HSE run on SrAl2O(BO3)2 in No. 167 finished: computed direct band gap = 6.42 eV, computed band gap with SOC = 6.41 eV
PET-OMAD-S+D3(BJ) (machine-learned potential) run on TaVO5 in No. 26 finished: atomic volume = 14.8 Å³/atom [expt.: TaVO5 (Pnma): volume = 16.19 Å³/atom (diffraction)]
r2SCAN+D4 run on Cu2ZnIn2Se4S in No. 8 (remark: doubtful: it includes the strain energy of another functional's geometry) finished: heat of formation = -0.62 eV per atom
r²SCAN run on (010) Y6Mg5Zn surface in No. 65, outermost layer 2 Mg, subsurface 2 Y finished: surface formation energy = 1.03 J m-2
r²SCAN run on (010) AgPtAsS2 surface in No. 36, outermost layer Ag, subsurface S, from the bulk band edges finished: surface EA = 4.24 eV
r2SCAN+U run on NiAu2GeO4 in No. 10, at 600 K finished: cubic force at classical thermal amplitudes (% of harmonic) = 22, percentage of the inverse lifetime of heat-carrying phonons due to four-phonon collisions = 18, 100 × κC/(κP + κC) = 4
r2SCAN+DMFT at 600 K with a fixed double counting, paramagnetic run on Ca2NiRh5B2 in No. 127, double counting: fixed, bands: r2scan, kelvin: 600 finished: DMFT-calculated electronic gap of the paramagnet = 0.0 eV, maximum persistent local moment μ_loc (one Cartesian component, paramagnetic DMFT) = 0.37 Bohr magnetons, largest equal-time local moment along one axis in DMFT = 1.14 Bohr magnetons
r²SCAN run on Y2Pt4SnSi3 in P-4m2 finished: ⟨V_Bader⟩(Y) = 15.1 Å3, ⟨V_Bader⟩(Pt) = 23.8 Å3, ⟨V_Bader⟩(Sn) = 17.6 Å3, ⟨V_Bader⟩(Si) = 13.0 Å3